We ran DFT-PBEsol on InPd5Sc4 (P4/mmm, no. 123) and found that its bulk elastic modulus is 126 GPa.
We ran DFT (r2SCAN) on CuHf2Pd9 (P4/mmm, no. 123) and found that its ε2 at 0.5 eV excluding the intraband (Drude) term is 39, its ε2 at 0.75 eV excluding the intraband (Drude) term is 38, its ε2 at 1 eV excluding the intraband (Drude) term is 19, its ε2 at 1.25 eV excluding the intraband (Drude) term is 15, its ε2 at 1.5 eV excluding the intraband (Drude) term is 16 and its ε2 at 2 eV excluding the intraband (Drude) term is 28.
We ran r2SCAN+rVV10 on D88 Ti5Si3(0001) grown on orthorhombic Bi2O2S(110) and found that its minimum distance across the interface d_min is 1.79 angstrom and its interface dipole Δ is -0.261 eV.
We ran DFT (r2SCAN) on NaAlSiO4 (P213) and found that its formation energy from the elements is -2.96 eV atom⁻¹. When Na2Al2Si2O8 (phase not stated) is measured, the formation enthalpy is -1006.2 kcal/mol (298 K, crystalline, not glass).
When Ge6Ta2Ti (C222, no. 21) is calculated with PET-OMAD-S (machine-learned potential), the bulk elastic modulus is 145 GPa.
We ran DFT (r2SCAN) on BaGeN2 (Cmce, no. 64) and found that its average energy of the polar longitudinal-optic modes is 45 meV.
We ran DFT (r2SCAN) on C4H11NO2S (Pmn21, no. 31) and found that its r2SCAN band gap before spin-orbit correction is 6.70 eV.
We ran DFT (r2SCAN) on a (011)-oriented surface of Rh3Y4Zn (Pmmm, no. 47) (YZn-terminated, with YRh beneath) and found that its E_vac − EF is 3.25 eV.
We ran r2SCAN+rVV10 on I8Na6Sr (Fm-3m, no. 225) and found that its principal component of the electric field gradient at the sodium site is -0.046 ×10²¹ V/m², its Na quadrupolar asymmetry parameter ηQ is 0.86, its magnitude of e²qQ/h at the Na site is 0.114 MHz, its max. NQR freq. (Na) is 0.064 MHz and its principal component of the electric field gradient at the strontium site is 0.00 ×10²¹ V/m².
We ran r2SCAN+rVV10 with HSE06 band edges on interstitial H in ZrS2 (R-3m) (in the growth that favours it most) and found that its formation energy with the Fermi level at midgap is 0.63 eV.
We ran DFT (r2SCAN) on AlLa3S7Zn (P63, no. 173) and found that its electron DOS effective mass is 2.3 m_e, its effective density of states at the conduction band edge at room temperature is 8.8e+19 per cm³, its energy difference between the first and second conduction bands is 0.14 eV, its hole effective mass is 1.4 m_e, its effective hole mass for density of states calculations is 2.0 m_e and its valence band effective density of states Nv at room temperature is 7e+19 per cm³.
When Co2Sn3Y3 (C2/m, no. 12) is calculated with DFT (r2SCAN), the formation energy from the elements is -0.49 eV atom⁻¹.
When Ca7Mg6Si14 (P6/mmm, no. 191) is calculated with DFT (r2SCAN), the average atomic basin volume of calcium from Bader analysis is 14.4 Å^3, the average atomic basin volume of magnesium from Bader analysis is 7.6 Å^3 and the average atomic basin volume of silicon from Bader analysis is 32.9 Å^3.
We ran HSE06+D3 on NiSnSi2As4 (I-42m) and found that its density ρ is 5.27 g/cm3.
We ran DFT (r2SCAN) on BHfN3Zr3 (Pm-3m, no. 221) and found that its formation energy from the elements is -1.65 eV atom⁻¹.
When Ni2Si (Fm-3m) (on the lattice of Ir2Si) is calculated with LAK, the electronic density of states near the Fermi level (within about 0.2 eV) is 0.498 states/eV per atom, the average vF is 5.709 10⁵ m/s, the DOS spin polarization near EF is 37.06 % and the largest atomic spin magnetic moment is 0.251 μ_B.
We ran r2SCAN with HSE06 band edges on B at the Zr position (BZr) in ferroelectric orthorhombic O2Zr and found that its (2+/+) CTL above the VBM is 0.83 eV, its (2+/+) CTL below the CBM is 4.67 eV, its (+/-) CTL above the VBM is 1.16 eV and its (+/-) CTL below the CBM is 4.33 eV.
When MgP4Si2Zn (I-4, no. 82) is calculated with DFT (r2SCAN), the ∂Pa/∂T at constant strain at room temperature is 1.4 MPa/K, the thermal pressure coefficient along the b axis at room temperature is 1.4 MPa/K and the temperature derivative of thermal pressure in the c direction at room temperature is 0.97 MPa/K.
When the (111) surface of Ca2VO4 (Pbam) (ending in 2 O over CaO, from the bulk band edges) is calculated with r2SCAN+U, the CBM depth below vacuum is 2.32 eV.
We ran HSE06 with spin–orbit coupling on negative charge carriers (e⁻) in HfO3Sr (P4/mbm, no. 127) and found that its peak relaxation-time-normalized power factor at room temperature is 5.8 ×10¹⁰ W/(m K² s), its peak relaxation-time-normalized power factor at 600 K is 19 ×10¹⁰ W/(m K² s) and its peak relaxation-time-normalized power factor at 900 K is 38 ×10¹⁰ W/(m K² s).
We ran rVV10 on skutterudite LaP12Ru4 and found that its bulk elastic modulus is 149 GPa. As measured, it has a bulk modulus of 172 GPa (powder, high-pressure synchrotron XRD).
When I6NaPuTl2 (R3, no. 146) is calculated with r2SCAN+rVV10, the electron DOS effective mass is 8.0 m_e, the effective density of states at the conduction band edge at room temperature is 5.7e+20 per cm³, the gap to the next-higher conduction band in the same spin channel is 0.00 eV, the opposite-spin CB edge relative to the overall CB minimum is 1.69 eV, the effective hole mass for density of states calculations is 19 m_e and the valence band effective density of states Nv at room temperature is 2.1e+21 per cm³.
When Si5Sr3 (Fdd2, no. 43) is calculated with DFT (r2SCAN), the ratio of absorption cross-section to particle volume for a small sphere suspended in water at wavelengths of 400 to 700 nm is 14 μm²/μm³ and the ratio of absorption cross-section to particle volume for a small sphere suspended in water at wavelengths of 700 to 1350 nm is 6.9 μm²/μm³.
When LaMoO6U (P-31c, no. 163) is calculated with r2SCAN+U, the effective mass of holes in the a–b plane is 8.1 m_e and the c-axis hole effective mass is 12 m_e.